CoCsAsCl6 [#5] by r2SCAN+U+rVV10 => site moments (Co) 2.68 μB
La3Ru2Pd2Ge4 [Immm] by r2SCAN => states at the Fermi level per eV per atom of its element (La 5d) 0.69, states at the Fermi level per eV per atom of its element (La 4f) 0.084, states at the Fermi level per eV per atom of its element (Ru 4d) 0.51, states at the Fermi level per eV per atom of its element (Pd 4d) 0.17, states at the Fermi level per eV per atom of its element (Ge 4s) 0.025, states at the Fermi level per eV per atom of its element (Ge 4p) 0.43
Ag4MgY5 [#123] by r2SCAN => superconducting gap 0.021 meV, London penetration depth 56 nm, coherence length 3500 nm, Sommerfeld coefficient with phonon enhancement 23 mJ/(K² mol of formula units), states of both spins at Fermi level 0.70 per eV per atom, plasma energy 4.2 eV
Ir3NiO6 [#10] by r2SCAN => net magnetic moment 0.16 μB per atom
CuAl2O4 [I41/amd] by r2SCAN => energy above hull 65 meV/atom, cohesive energy 5.72 eV/atom, density 4.62 g/cm³ [measured: CuAl2O4 (spinel, Fd-3m): density 4.6 g/cm³ (X-ray density)]
MgRu2Ir3 [P4/mmm] by r2SCAN => net magnetic moment 0.00 μB per atom
Li3PO4 [P-3m1] by HISS+SOC => computed smallest direct gap 8.573 eV [measured: Li3PO4 (Pnma): optical gap 8.16 eV (single crystal, 293 K, optical absorption edge at K = 100 cm-1)]
UCaRbCl6 [#163] by r2SCAN+U => mean Bader charge (Rb) 0.90 e, mean Bader charge (Ca) 1.60 e, mean Bader charge (U) 2.14 e, mean Bader charge (Cl) -0.77 e
Cu4Au4Sn [I4/m] by r2SCAN => nearest neighbours (Cu–Cu) 2.36 Å, nearest neighbours (Cu–Au) 2.60 Å, nearest neighbours (Cu–Sn) 2.92 Å
MgNiSi2O6 [C2/c] by r2SCAN+U => mean Bader charge (Mg) 1.78 e, mean Bader charge (Ni) 1.38 e, mean Bader charge (Si) 3.31 e, mean Bader charge (O) -1.63 e
amorphous Al76Ba12Sr12 oxynitride with 31% N by r2SCAN (remark: a learned potential made the glass) => static dielectric constant 10.044
SrGeF6 [R-3] by HSE06 => mean electron effective mass 0.61 electron masses